Calculated properties

Compound; Symmetry; System; Method; Result; observed
hcp titanium; -; -1.2% biaxial strain parallel to (0001); GFN1-xTB (tight binding); "energy difference ΔE with respect to the unstrained lattice 3.976 meV per atom; average in-plane stress (tensile positive) -3.378 GPa"; -
HgY; Pm-3m; +2% biaxial (001) strain at constant perpendicular cell length; PBEsol; "N(E) within ~0.2 eV of EF 1.139 states/eV per atom; mean Fermi speed 3.271 10⁵ m/s; energy difference ΔE with respect to the unstrained lattice 9.334 meV per atom; average in-plane stress (tensile positive) 2.940 GPa"; -
BeCo2Ti; Fm-3m; -; r2SCAN; "mass per unit volume 6.82 g/cm^3; energy relative to competing phases -55 meV per atom; cohesive energy 4.83 eV/atom"; -
Ba2LiNaH6; P-6m2; -; r2SCAN; "mass per unit volume 3.70 g/cm^3; energy relative to competing phases 27 meV per atom; cohesive energy 2.61 eV/atom"; -
cubic boron monoarsenide; F-43m; external pressure of 4 GPa; PBE0; calculated direct gap Eg,dir 4.904 eV; BAs (zinc blende, F-43m) at ambient pressure: smallest direct gap = 4.12 eV (300 K, spectroscopic ellipsometry)
V2NaH6; P4/mmm; -; r2SCAN; E_form -0.07 eV/atom; -
Co2SmGe2; I4/mmm; -; r2SCAN; E_form -0.56 eV/atom; -
NpOs2; Fd-3m; -; r2SCAN; "largest site-resolved magnetic moment 3.43 μB; magnetic polarization J 0.67 T; absolute spin polarisation at the Fermi level 41 %; ferromagnetic stabilization energy relative to the lowest competing magnetic order 85 meV per magnetic atom"; ordered moment = 0.4 μB (polycrystal, for Np, Mössbauer hyperfine field), saturation moment per atom = 0.13 μB (Laves)
AlCoY2O6; R-3; -; r²SCAN+U; mass per unit volume 5.91 g/cm^3; -
AlZnAsSe; Pmm2; -; r2SCAN; average electron effective mass 0.20 mₑ; -
NbTi2B4; Pmm2; -; PBEsol; E_form -0.97 eV/atom; -
Mg3CdZn2O6; P3m1; -; AM05; calculated direct gap Eg,dir 0.875 eV; -